compound; space group; system; lab value; method; remark; result
tetragonal Co₂VO₄; P4₁, No. 76; -; -; r2SCAN+U; -; "density 5.23 g/cm³; energy above competing phases -13 meV/atom"
monoclinic OsAsTe; P2₁/c, No. 14; -; -; r2SCAN meta-GGA; -; volume 20.1 Å³ per atom
cubic Rh₂HfGa; Fm3̄m, No. 225; -; -; r2SCAN meta-GGA; -; formation energy -0.94 eV per atom
monoclinic K₃CrF₆; P2₁/c, No. 14; -; -; r2SCAN+U; -; "density 2.90 g/cm³; energy above competing phases -45 meV/atom"
3R-YCuO₂; -; -; YCuO2 (phase not stated): optical gap 3.5 eV; r2SCAN meta-GGA; -; calculated band gap 2.96 eV
monoclinic SrCdSi₂O₆; C2/c, No. 15; -; -; r2SCAN meta-GGA; -; "density-of-states mass of the electrons 0.43 mₑ; electron mass in the lightest direction 0.41 mₑ; electron mass in the heaviest direction 0.46 mₑ; electrons' distance to the next band at their edge 2.71 eV; density-of-states mass of the holes 4.64 mₑ; hole mass in the lightest direction 1.90 mₑ"
cubic Cs₂AgBiBr₆; -; -; Cs2AgBiBr6 (Fm-3m): smallest direct gap 2.5 eV (film, optical absorption); DFT (PBE); -; calculated least direct gap 2.29 eV
tetragonal Cd₂STe; P4̄m2, No. 115; -; -; DFT (PBEsol); -; "lowest optical phonon at the zone centre (negative if imaginary) 41.01 cm⁻¹; mean lattice thermal conductivity at 300 K 4.327 W/(m K); lattice thermal conductivity across the c axis at 300 K 4.671 W/(m K); lattice thermal conductivity along the c axis at 300 K 3.639 W/(m K); mean lattice thermal conductivity at 300 K with a single isotope of each element 4.390 W/(m K)"
tetragonal ScAlTe; P4/nmm, No. 129; -; -; DFT (PBEsol); -; magnetic moment 0.00 μB per atom
AlB2-type TiB2; P6/mmm; -4.5% biaxial strain in the (0001) plane; -; DFT (PBE); -; density of states within about 0.2 eV of the Fermi level 0.112 states/eV per atom
trigonal PdTe₂; P3̄m1, No. 164; (0001) plane strained biaxially by +2.4%; unstrained PdTe2 (CdI2 type, P-3m1): resistivity 60 μΩ cm (ceramic, 300 K, electrical resistivity); r2SCAN meta-GGA; -; phonon-limited resistivity at 300 K 26.7 μΩ cm
hexagonal PtGa; P6₃/mmc, No. 194; -; -; r2SCAN meta-GGA; -; volume 16.9 Å³ per atom
hexagonal ZrWC₂; P6̄m2, No. 187; -; -; DFT (PBEsol); -; "lowest optical phonon at the zone centre (negative if imaginary) 168.7 cm⁻¹; resistivity from phonons at 300 K (in the basal plane) 30.61 μΩ cm; resistivity from phonons at 300 K (along c) 15.86 μΩ cm; electron-phonon coupling constant λ 0.294; electrons' mean free path at 300 K 13.18 nm"
tetragonal Cs₂ZnO₂; I4/mmm, No. 139; -; -; r2SCAN meta-GGA; -; volume 26.8 Å³ per atom
rhombohedral Cs₃Cr₄O₁₂; R3, No. 146; -; -; r2SCAN+rVV10; -; volume 16.9 Å³ per atom
rhombohedral Mn₂GeIrO₆; R3, No. 146; -; -; r2SCAN+U; -; "largest atomic moment 4.06 μB; magnetisation 0.97 T; size of the spin polarisation at Fermi level 100 %; lead of parallel spins over the best other order 28 meV per magnetic atom"
tetragonal ReCo₂Pd₂; I4/mmm, No. 139; -; -; r2SCAN meta-GGA; -; calculated band gap 0.00 eV
ZnCoSe2; R3m; -; -; r2SCAN+rVV10; -; "density 5.40 g/cm³; energy above competing phases 28 meV/atom; cohesive energy 3.56 eV/atom"
cubic Ta₃Ga; Pm3̄n, No. 223; wavelength: 633, thickness: 10; -; r2SCAN, from the optical spectrum; -; plasma energy of the free electrons 4.86 eV
SiO₂ (ATO, 355 K, 0.8 bar); -; 20% Xe/Kr feed; -; VASP (rev-vdW-DF2); -; selectivity 15.1
zinc blende BP; F4̄3m, No. 216; sheared by +3.38% between the [110] and [001] axes; unstrained BP (zinc blende, F-43m): band gap 2.0 eV; HSEsol; -; calculated band gap 1.67 eV
trigonal W₂SSe₃; P3̄m1, No. 164; -; -; GFN1-xTB (tight binding); -; calculated band gap 0.87 eV
trigonal W₄SSe₇; P3m1, No. 156; (0001) plane strained biaxially by +1%; -; PBE+D3(BJ); -; "energy relative to the unstrained cell 2.513 meV/atom; mean in-plane stress, positive in tension 2.263 GPa"
ZnSe; P63/mmc; -; ZnSe (F-43m): formation enthalpy -163 kJ/mol (298 K); TPSS; doubtful: it includes the strain energy of another functional's geometry; formation energy -0.43 eV per atom